Calculated properties

DFT-r2SCAN predicts that tetragonal SrMoO$_{4}$ (under biaxial strain of +4.5% in the (100) plane, other dimensions fixed) (remark: without LO-TO splitting) has a highest optical phonon frequency at Γ of 884 1/cm. When unstrained SrMoO4 (I41/a) is measured, the highest zone-centre phonon is 888 cm⁻¹ (spontaneous Raman). DFT-PBEsol predicts that In$_{7}$As$_{2}$Sb$_{5}$ (R3m) has an average volume per atom of 33 Å³ per atom. DFT-r2SCAN predicts that Ca$_{2}$La$_{3}$Ru (Immm) has a closest La–Ru contact distance of 2.81 Å and a nearest-neighbour Ca–Ca distance of 3.99 Å. DFT-PBEsol predicts that PbS (P2$_{1}$/m) (P = 1.5 GPa) has a min. optical phonon freq. at Γ (imag. as negative) of 37.45 1/cm. DFT-PBEsol gives CaGeTe2 (Pm) (remark: without LO-TO splitting) a highest optical phonon frequency at Γ of 194 1/cm. DFT-HSE06 gives Cs3LaPm2S6 (C2/m) (remark: 4f levels left out) a calculated minimum direct band gap of 3.32 eV. r2SCAN+rVV10 with HSE06 band edges predicts that a lanthanum-for-barium substitution (La$_{\mathrm{Ba}}$) in BaCaMgSbP (Cmc2$_{1}$) has a trap level E$_{t}$ − E$_{v}$ (1+/0) of 1.28 eV and a trap depth E$_{c}$ − E$_{t}$ (1+/0) of 0.02 eV. DFT-r2SCAN predicts that MnNi$_{5}$Pt$_{2}$ (Pbam) has a product of resistivity and electron mean free path along the least favourable axis of 12.0 ×10⁻¹⁶ Ω m² and a spin polarisation of the current of 65 %. DFT-r2SCAN gives rock-salt VC a shear modulus G of 229 GPa, a Young's modulus of elasticity of 555 GPa, a Poisson ratio of 0.21, a mass density of 5.87 g cm⁻³, a modulus of hydrostatic compression of 323 GPa and a universal anisotropic index of 0.05. In experiments on it, the shear modulus is 157 GPa (298 K), the Young's modulus is 422 GPa, the Poisson's ratio is 0.22 (298 K) and the density is 5.77 g/cm³ (face-centred cubic). r2SCAN+rVV10 gives Sr$_{3}$Pb$_{2}$SnSe$_{6}$ (C2/m) an EFG V$_{zz}$ (Pb) of 0.53 ×10²¹ V/m², a Pb quadrupolar asymmetry parameter η$_{Q}$ of 0.06, an EFG V$_{zz}$ (Sn) of 0.43 ×10²¹ V/m² and a Sn quadrupolar asymmetry parameter η$_{Q}$ of 0.23. r2SCAN+rVV10 and r2SCAN gives Sr$_{2}$AuSb (Fm-3m) a position of the strongest infrared absorption band of 117 1/cm, an I$_{IR}$ of the strongest band of 986 km/mol, an infrared intensity sum of 993 km/mol and an ω$_{LO}$,max of 145 1/cm. DFT-r2SCAN predicts that the (0001) surface of Y2Rh3Pt (R-3m) (ending in half a plane of Pt over Y) has a perpendicular relaxation of the outermost platinum atoms away from the slab's central plane of -0.03 Å.